Bi₂CdS₄ (I-42d, #122), at a pressure of 2 GPa by DFT (PBE) → lattice constant a 9.420 Å, lattice constant c 8.153 Å, density 6.047 g/cm³, mean distance to the nearest neighbour 2.631 Å, shortest distance from Cd to its first shell of neighbours 2.599 Å, longest distance from Cd to its first shell of neighbours 2.599 Å
MnPdF₄ (I4₁md, #109), transition: Néel by PBE force theorem → Curie-Weiss temperature by the force theorem -321 K
AuCuAl (F-43m, #216) by DFT (PBEsol) (remark: without LO-TO splitting) → highest zone-center phonon 248 cm-1
ThCoSi₂ (Cmcm, #63) by r2SCAN meta-GGA → formation energy -0.77 eV/atom
Nb₅CN₄ (I4/m, #87), (001) surface plane, 4.4 Å thick by DFT (PBE) → surface energy 1.12 J/m2
zinc-blende InP (F-43m), -2% uniaxial strain along [111] by DFT-LDA (remark: without LO-TO splitting) → highest zone-center phonon 316 cm-1 [expt.: unstrained InP (zinc blende, F-43m): highest zone-centre phonon 302 cm⁻¹ (confocal micro-Raman)]
Nowotny–Juza LiZnN, +3% biaxial strain parallel to (111) by PET-OMAD-S+D3(BJ) (machine-learned potential) → mean lattice thermal conductivity at 300 K 12.66 W/(m K), lattice thermal conductivity across the c axis at 300 K 12.34 W/(m K), lattice thermal conductivity along the c axis at 300 K 13.30 W/(m K), mean lattice thermal conductivity at 300 K with a single isotope of each element 14.17 W/(m K)
C₄H₂O₂SCl₂ (C2/c, #15) by r²SCAN+D4 → density 1.86 g/cm³, energy above competing phases 406 meV/atom
CaGeN2 (Pna21) by r2SCAN meta-GGA → electron effective mass 0.33 m_e
HfCu₂In (Fm-3m, #225) by DFT (PBEsol) → volume 15.7 Å³/atom
ZB GaAs, uniaxial strain ∥ [001]: +3% by GLLB-SC → electron effective mass 0.03 m_e [expt.: unstrained GaAs (cubic, F-43m): electron mass 0.067 m_e (300 K)]
YMgB (P-3m1, #164) by r2SCAN meta-GGA → bulk modulus 63 GPa